Q: What does G0W0@r2SCAN give for SbTeS<sub>2</sub> (P1) (atoms: as cut)?
A: The quasi-particle gap from single-shot GW is 1.22 eV.

Q: What does G0W0@r2SCAN give for ZrW2O8 (P213)?
A: The quasi-particle gap from single-shot GW is 6.01 eV.
In experiments on it, the band gap is 4.0 eV.